Task: estimate the r²SCAN result for Sr2NiMoO6 (I4/m) (+1% uniaxial strain along [100]).
Answer: average electron effective mass 1.23 m_e

Q: What does r²SCAN give for La3Th (Pmmm)?
A: The mass per unit volume is 7.62 g/cc, the E<sub>coh</sub> per atom is 4.40 eV atom⁻¹ and the density of states at the Fermi energy is 1.446 per eV per atom.

Task: estimate the r²SCAN result for cubic Mn<sub>7</sub>O<sub>12</sub>Pb.
Answer: mass per unit volume 6.38 g/cc, E<sub>coh</sub> per atom 4.96 eV atom⁻¹ and density of states at the Fermi energy 0.131 per eV per atom

Q: What does r2SCAN+rVV10 give for monoclinic Al<sub>2</sub>I<sub>8</sub>Sr (#13)?
A: The mean atomic volume is 42.3 Å³ per atom.

As measured, SiO2 (P42/mnm) has an optical gap of 8.75 eV (single crystal, 290 K, optical absorption threshold).
Q: What does GW (G0W0@r2SCAN) give for stishovite (silicon dioxide)?
A: The computed band gap is 9.14 eV.

Q: What does r2SCAN, averaged at 300 K give for BaAgCuGeSe4 (No. 82)?
A: The ⟨m<sub>h</sub>*⟩ is 1.10 m_e.

Task: estimate the r²SCAN result for Tl3MoCl5 (C2).
Answer: magnetic moment 0.00 Bohr magnetons per atom

Q: What does DD-r2SCANH give for cristobalite-type boron orthophosphate?
A: The offset of the lowest direct gap above the band gap computed with DD-r²SCANH is 0.25 eV.

Task: estimate the PBE result for O3-NaO<sub>2</sub>Sc (#166) ((0001) plane strained biaxially by +2%, remaining dimensions unchanged) (remark: doubtful).
Answer: directional harmonic mean hole mass ⟨1/m<sub>h</sub>*⟩⁻¹ 1.000 m_e

Q: What does r2SCAN+rVV10 give for rhombohedral As<sub>9</sub>BiTe<sub>6</sub> (#160)?
A: The magnetic moment is 0.00 Bohr magnetons per atom.

Q: What does r2SCAN+rVV10 give for tetragonal AlTeY (#129)?
A: The spontaneous magnetization is 0.00 T and the absolute DOS spin polarization at E<sub>F</sub> is 0.0 %.

Q: What does r²SCAN give for triclinic Ag<sub>2</sub>Ga<sub>2</sub>Mg<sub>4</sub>S<sub>5</sub>Se<sub>3</sub> (#1)?
A: The mean atomic volume is 23.4 Å³ per atom.

Task: estimate the r2SCAN+D4 result for rhombohedral Br<sub>3</sub>IrTe<sub>6</sub> (#167).
Answer: m*<sub>DOS</sub>,e 1.12 m_e, smallest vertical gap to the next band up among states near the conduction band edge 0.07 eV, lightest principal electron mass 0.25 m_e, electron effective mass in the heaviest direction 0.81 m_e, splitting between the lowest and next conduction bands at the conduction band minimum 0.45 eV and valence-band DOS effective mass 1.69 m_e

Task: estimate the PET-OMAD-S (machine-learned potential) result for half-Heusler AlGeLi.
Answer: formation enthalpy -0.30 eV atom⁻¹

Q: What does PBE give for B2NP (P-4m2) (+4.5% uniaxial strain along [001])?
A: The mean atomic volume is 9.0 Å³ per atom.

Q: What does r²SCAN give for LaCoGe2 (Cmcm) (remark: the magnetic order is undecided)?
A: The magnetic moment is 0.21 Bohr magnetons per atom.

When unstrained Ag (fcc, Fm-3m) is measured, the resistivity is 1.62 μΩ cm (293 K).
Task: estimate the PBEsol result for fcc elemental silver (biaxially strained by -3% in the (001) plane).
Answer: resistivity ρ at 300 K 1.6 μΩ-cm

Task: estimate the r²SCAN result for rhombohedral LuRbTe<sub>2</sub> (#166) (remark: doubtful: it includes the strain energy of another functional's geometry).
Answer: formation enthalpy -1.57 eV atom⁻¹

Task: estimate the r²SCAN result for rhombohedral LuNaO<sub>2</sub> (#166).
Answer: computed band gap 4.42 eV

Q: What does HSE06+D3 give for orthorhombic BrCdI (#26)?
A: The magnetic moment is 0.00 Bohr magnetons per atom.

Q: What does r²SCAN give for trigonal FGe<sub>2</sub>H<sub>3</sub>O<sub>3</sub> (#157)?
A: The mass per unit volume is 3.17 g/cc, the energy above the lowest-energy combination of other phases is 135 meV/atom and the E<sub>coh</sub> per atom is 3.91 eV atom⁻¹.

Q: What does r²SCAN give for orthorhombic Co<sub>2</sub>GeNiTa<sub>2</sub> (#63)?
A: The formation enthalpy is -0.27 eV atom⁻¹.

Experiment gives Co2B (I4/mcm) a density of 8100 kg/m³.
Q: What does r²SCAN give for tetragonal dicobalt boride (#140)?
A: The mass per unit volume is 8.28 g/cc, the energy above the lowest-energy combination of other phases is 9 meV/atom, the E<sub>coh</sub> per atom is 5.40 eV atom⁻¹ and the density of states at the Fermi energy is 0.41 per eV per atom.

Measurements on CdF2 (Fm-3m) find a highest zone-centre phonon of 315 cm⁻¹ (300 K, Raman scattering).
Task: estimate the PBEsol result for fluorite CdF2 (Fm-3m) (remark: without LO-TO splitting).
Answer: ω<sub>max</sub>(Γ) 304 cm^-1